A neutral O vacancy (next to 2 Zr) in Ba3Zr2TiO9 (space group P-3m1) (30-atom cell) was studied in r2SCAN (remark: doubtful: the moment doesn't fit the electron count, so bands are partly filled on this k-mesh), where its net spin magnetic moment per cell equals 1.576 μ_B and its highest spin magnetic moment among all atomic sites equals 0.210 μ_B. Within r²SCAN+U, chromium phosphate (space group Pnma, orthorhombic) is found to have an electron effective mass along b of 2.5 mₑ, an electron effective mass m<sub>e</sub>* along the c direction of 4.3 mₑ and an electron effective mass along [100] of 33 mₑ. Within r²SCAN shifted to the HSE06 gap, Rb<sub>3</sub>HoTm<sub>2</sub>O<sub>6</sub> (space group C2/m, monoclinic) (remark: 4f levels left out) is found to have a photon energy at which the direct absorption coefficient reaches 1 μm⁻¹ of 5.34 eV, a calculated absorption onset relative to the band gap of 0.20 eV, a photon energy at which the direct absorption coefficient reaches 10 μm⁻¹ of 5.63 eV, an optical absorption coefficient for vertical transitions at a wavelength of 589 nm of 0.00 per μm and a η<sub>max</sub> of an ideal 0.5 μm thick solar cell (direct transitions only) of 0.0 %. The (100) surface of SrMg2Zn2 (space group I4/mmm) (11.0 Å film) was studied in r2SCAN, where its E<sub>vac</sub> − E<sub>F</sub> equals 3.3 eV. BaLaInSe<sub>4</sub> (space group P2<sub>1</sub>/m, monoclinic) was studied in r²SCAN+rVV10, where its magnitude of C<sub>Q</sub>(La) equals 51.2 MHz, its position of the highest-frequency peak in the lanthanum NQR spectrum equals 9.83 MHz, its principal EFG component V<sub>zz</sub> at the In site equals -3.91 ×10²¹ V/m², its EFG asymmetry parameter η at the In site equals 0.78, its magnitude of C<sub>Q</sub>(In) equals 73.0 MHz and its position of the highest-frequency peak in the indium NQR spectrum equals 11.5 MHz. Measurements on BiTeBr (P3m1) find a density of 6.65 g/cm³ (experimental density). Within r²SCAN+rVV10, bismuth tellurobromide (space group P3m1, trigonal) is found to have a density of 6.57 g/cm3, an E<sub>compound</sub> − E<sub>competing</sub> phases of -38 meV per atom and an energy of cohesion of 2.73 eV per atom. La<sub>2</sub>NiAuZn (space group P2<sub>1</sub>/m, monoclinic) was studied in r2SCAN, where its real relative permittivity (n² − k²) at 633 nm equals -2.9 and its imaginary permittivity ε″ at 633 nm equals 18. Ag<sub>2</sub>Ga<sub>3</sub>Sn (space group Cmcm, orthorhombic) was studied in r2SCAN, where its principal EFG component V<sub>zz</sub> at the Ag site equals -2.94 ×10²¹ V/m², its EFG asymmetry parameter η at the Ag site equals 0.42, its principal EFG component V<sub>zz</sub> at the Sn site equals -9.04 ×10²¹ V/m² and its EFG asymmetry parameter η at the Sn site equals 0.09. Within r²SCAN+rVV10, HfSeTe (space group P3m1) (at 3 GPa) is found to have a frequency of the lowest Γ-point optical mode (negative values denote imaginary frequencies) of 99.41 cm⁻¹. Within r²SCAN+U, K<sub>2</sub>CeMnO<sub>4</sub> (space group P2/m, monoclinic) is found to have a formation energy of -2.5 eV per atom. A (100)-oriented surface of LaRu<sub>2</sub>GeN (space group Cmcm, orthorhombic) (film thickness 7.9 Å) was studied in r2SCAN, where its surface formation energy equals 1.8 J/m^2. Within r²SCAN+rVV10, LiNpCl<sub>6</sub> (space group C2/m, monoclinic) is found to have a net spin moment of 0.0 Bohr magnetons per atom. Within r²SCAN-L, SrNiZnAl2 (space group I4mm) is found to have a formation energy of -0.3 eV per atom. Within r2SCAN, Ca<sub>2</sub>RhZrO<sub>6</sub> (space group P2<sub>1</sub>/c, monoclinic) is found to have an avg. Bader charge (Ca) of 1.60 e, an avg. Bader charge (Rh) of 1.66 e, an avg. Bader charge (Zr) of 2.60 e and an avg. Bader charge (O) of -1.24 e. Within r²SCAN+U shifted to the HSE06 gap, PbNiCo<sub>3</sub>O<sub>8</sub> (space group C2/m, monoclinic) is found to have a calculated absorption onset relative to the band gap of 0.72 eV, a photon energy at which the direct absorption coefficient reaches 10 μm⁻¹ of 2.18 eV, an optical absorption coefficient for vertical transitions at a wavelength of 589 nm of 4.6 per μm and a η<sub>max</sub> of an ideal 0.5 μm thick solar cell (direct transitions only) of 17.7 %. Zn2NiV3O8 (space group C2) was studied in r²SCAN+U (remark: without LO-TO splitting), where its top zone-centre optical mode equals 690 cm⁻¹. Within r2SCAN, Zn<sub>8</sub>Ga<sub>6</sub>Al (space group R-3, rhombohedral) is found to have a n(Al 3p) per atom summed over filled states of 3.3 and an Al 3p-band center vs. E<sub>F</sub> (occupied states) of -3.33 eV. ScGaO3 (space group R-3) was studied in r2SCAN, where its density equals 5.080 g/cm3, its avg. NN distance r<sub>NN</sub> equals 1.966 Å, its a-axis lattice constant equals 5.157 Å, its cell parameter along the c axis equals 13.86 Å and its Ga-site bond length averaged over the 6 nearest neighbours equals 2.011 Å. Within r²SCAN+rVV10, Ti<sub>5</sub>Si<sub>3</sub>(0001) deposited on YNbO<sub>4</sub>(22-1) (remark: this method failed a lab check: work of separation) is found to have a work of separation of 2.10 J/m^2. Within r2SCAN, Hf<sub>2</sub>Co<sub>3</sub>Ni (space group R-3m, rhombohedral) is found to have a bare intraband plasma frequency ħω_p of 3.41 eV, an energy of the lowest plasmon mode of 16.23 eV, a plasmonic figure of merit −ε′/ε″ at 633 nm of 0.10, a solar-weighted absorptance of an optically thick sample of 38 %, a VLT (10 nm film) of 16 % and a hyperbolic spectral bandwidth Δ(ħω) of 0.00 eV. Experimentally, KLuW2O8 (C2/c) has a volume of 12.78 Å³/atom (293 K, diffraction). α-potassium lutetium tungstate was studied in vdW-DF-cx, where its cell volume per atom equals 13 Å³/atom. Within r2SCAN, FeCoB (space group Fmmm, orthorhombic) is found to have a bulk elastic modulus of 263 GPa. Within r2SCAN, Al<sub>4</sub>Si<sub>4</sub>C<sub>7</sub> (space group R-3m, rhombohedral) (carriers: electrons, per-atom: 0.1) is found to have a r2SCAN superconducting transition temperature at a doping of 0.1 electrons per atom of 13.6 K, an anisotropic T<sub>c</sub> at a doping of 0.1 electrons per atom (r2SCAN) of 19.5 K, an electron-phonon coupling strength calculated with r2SCAN for 0.1 added electrons per atom of 0.78 and an ω<sub>log</sub> (r2SCAN, electron doping of 0.1 e/atom) of 27.8 meV. CaFeTi2O6 (space group P42/nmc) was studied in r²SCAN+U, where its cell volume per atom equals 11 Å³/atom. Bismuth on the antimony site in Zn<sub>2</sub>Si<sub>2</sub>As<sub>3</sub>Sb (space group C2, monoclinic) (1 out of 4) was studied in evGW0@r²SCAN, where its calculated largest energy gap near the Fermi level equals 1.139 eV and its calculated electronic gap between occupied and empty levels equals 1.139 eV. Within r2SCAN, Sc<sub>2</sub>IrGa<sub>3</sub> (space group P6<sub>3</sub>/mmc, hexagonal) is found to have a bare plasma frequency ω<sub>pl</sub> of 0.87 eV, a root-mean-square Fermi velocity of 1.76 ×10⁵ m/s, a product of resistivity and mean free path of 150 ×10⁻¹⁶ Ω m², a ħω_p,min of 0.78 eV, a maximum plasma frequency of 1.02 eV and a ρλ product along the best axis of 129 ×10⁻¹⁶ Ω m². Within r²SCAN+SOC, Sr<sub>2</sub>UO<sub>5</sub> (space group P2<sub>1</sub>/c, monoclinic) is found to have an energy separation of the spin-split valence bands of 0.00 meV, a k-linear spin-splitting coefficient of the valence band of 0.00 eV Å, a conduction-band spin splitting of 0.00 meV and a conduction-band spin-splitting coefficient α of 0.00 eV Å. Nitrogen on the tellurium site in Cu<sub>6</sub>NbVTe<sub>8</sub> (space group P-42m, tetragonal) (Wyckoff position 4n (0.25, 0.25, 0.37), chemical-potential limit that minimizes the defect formation energy) was studied in r²SCAN+rVV10 with HSE06 band edges, where its midgap formation energy equals 2.07 eV. beta-indium iodate was studied in r²SCAN+rVV10, where its modulus of rigidity (G) equals 20.4 GPa, its modulus of elasticity in tension equals 52.7 GPa, its Poisson's ratio equals 0.29, its density equals 5.54 g/cm3, its bulk modulus −V(∂P/∂V) equals 40.5 GPa and its elastic anisotropy (universal index) equals 1.9. Within r²SCAN+rVV10, NaCuIrBr<sub>6</sub> (space group P-31c, trigonal) is found to have a Cu spin moment magnitude (with SOC) of 0.41 μ_B and a total spin magnetization with SOC of 0.94 μB per formula unit. Within r2SCAN, WCrIr2 (space group I4/mmm) is found to have a principal EFG component V<sub>zz</sub> at the W site of -3.01 ×10²¹ V/m², an EFG asymmetry parameter η at the W site of 0.00, a principal EFG component V<sub>zz</sub> at the Cr site of 0.60 ×10²¹ V/m², an EFG asymmetry parameter η at the Cr site of 0.00, a magnitude of C<sub>Q</sub>(Cr) of 2.17 MHz and a position of the highest-frequency peak in the chromium NQR spectrum of 1.09 MHz. Within rev-vdW-DF2, a (10-10)-oriented surface of LaAu<sub>2</sub>AgAl<sub>2</sub> (space group P-3m1, trigonal) (film thickness 11.5 Å) (remark: doubtful: it includes the strain energy of another functional's geometry) is found to have a surface formation energy of 1.4 J/m^2.